Se3TeW2 (P3m1, #156), +1.5% isotropic strain within the (0001) plane | r²SCAN+rVV10 (remark: without LO-TO splitting) | highest zone-center phonon 298 cm-1
CsCl-type CoTi | r²SCAN (remark: without LO-TO splitting) | highest zone-center phonon 243 cm-1
AsBaBiO6 (P312, #149), constrained to the SrBiAsO6 lattice | LDA (remark: without LO-TO splitting) | highest zone-center phonon 696 cm-1
KCuCl2 (I-42d), -1.5% biaxial strain in the (001) plane | r²SCAN (remark: without LO-TO splitting) | highest zone-center phonon 269 cm-1
AlNaP3Sr2 (C2/m, #12) | r²SCAN (remark: without LO-TO splitting) | highest zone-center phonon 437 cm-1
Al2As5Ga2In (I-4m2, #119), uniaxial ε_[110] = +3%, ε⊥ = 0 | GGA-PBEsol (remark: without LO-TO splitting) | highest zone-center phonon 361 cm-1
chlorogermane (Cmc2_1, #36), pressure: 4 GPa | HSE06+D3 (remark: without LO-TO splitting) | highest zone-center phonon 2284 cm-1
AuInSc2 (P4/mmm, #123), pressure: 1 GPa | GGA-PBEsol (remark: without LO-TO splitting) | highest zone-center phonon 234 cm-1
FScSe (C2/m, #12), (001) in-plane biaxial strain of +2.25%, no out-of-plane cell relaxation | r²SCAN+D3(BJ) (remark: without LO-TO splitting) | highest zone-center phonon 365 cm-1
sodium octafluoroprotactinate(V) (I4/mmm, #139) | r²SCAN (remark: without LO-TO splitting) | highest zone-center phonon 542 cm-1
ilmenite cadmium metastannate (R-3, #148) | GGA-PBEsol (remark: without LO-TO splitting) | highest zone-center phonon 596 cm-1
CdHg4Se4Te2Zn (Cm, #8), pressure: 4 GPa | GGA-PBEsol (remark: without LO-TO splitting) | highest zone-center phonon 245 cm-1
spinel zinc thiochromite (Fd-3m, #227) | BEEF-vdW (remark: without LO-TO splitting) | highest zone-center phonon 361 cm-1
D019 Co3Mo | r²SCAN (remark: without LO-TO splitting) | highest zone-center phonon 290 cm-1
GeKNaO3 (Pna2_1, #33) | r²SCAN (remark: without LO-TO splitting) | highest zone-center phonon 850 cm-1
Mg2YCu2 (I4/mmm), on the lattice of Mg2YPd2 | GGA-PBEsol (remark: without LO-TO splitting) | highest zone-center phonon 332 cm-1
Mg3Se3TeZn (Pm, #6) | GGA-PBEsol (remark: without LO-TO splitting) | highest zone-center phonon 292 cm-1
Ti3Pt4 (I4/mmm), -1.6% uniaxial strain along [100] | PET-MAD-S 1.6 (machine-learned potential) (remark: without LO-TO splitting) | highest zone-center phonon 249 cm-1
B2FeMn (Amm2, #38), +1.5% isotropic strain within the (001) plane | r²SCAN (remark: without LO-TO splitting) | highest zone-center phonon 760 cm-1
KAuO2 (Pmmm) | r²SCAN (remark: without LO-TO splitting) | highest zone-center phonon 582 cm-1
Al2As3In2Sb (P-4m2, #115), under uniaxial strain of +0.75% in the [001] direction | GGA-PBEsol (remark: without LO-TO splitting) | highest zone-center phonon 346 cm-1
AgCdCsO2 (C2/m, #12) | MACE-MPA-0 (machine-learned potential) (remark: without LO-TO splitting) | highest zone-center phonon 452 cm-1
Hg2SeTe (P3m1, #156), constrained to the Cd2SeTe lattice | MACE-MPA-0 (machine-learned potential) (remark: without LO-TO splitting) | highest zone-center phonon 153 cm-1
CdLi2SSe2SiTe (Cm, #8), +1.6% isotropic strain within the (001) plane | r²SCAN (remark: without LO-TO splitting) | highest zone-center phonon 484 cm-1
MnO8Sb2V (Cmmm, #65) | r²SCAN+U (remark: without LO-TO splitting) | highest zone-center phonon 751 cm-1
zinc-blende mercury selenide, under uniaxial strain of -1.5% in the [111] direction | N12 (remark: without LO-TO splitting) | highest zone-center phonon 120 cm-1 [experiment: unstrained HgSe (F-43m): highest zone-centre phonon = 133 cm⁻¹ (90 K, Raman scattering)]
O6ScSn2Ta (Amm2, #38) | GGA-PBEsol (remark: without LO-TO splitting) | highest zone-center phonon 737 cm-1
O6RuSr2Zn (C2/m, #12) | r²SCAN (remark: without LO-TO splitting) | highest zone-center phonon 749 cm-1
Ag6Au2Sb (Immm, #71) | PET-MAD-S 1.6 (machine-learned potential) (remark: without LO-TO splitting) | highest zone-center phonon 148 cm-1
NiPt2Si3Ti3 (P3m1, #156) | GGA-PBEsol (remark: without LO-TO splitting) | highest zone-center phonon 344 cm-1
NbTa2 (I4/mmm, #139) | PET-MAD-S 1.6 (machine-learned potential) (remark: without LO-TO splitting) | highest zone-center phonon 151 cm-1
At3CaNa (P6_3/mmc, #194), pressure: 1 GPa | GGA-PBEsol (remark: without LO-TO splitting) | highest zone-center phonon 251 cm-1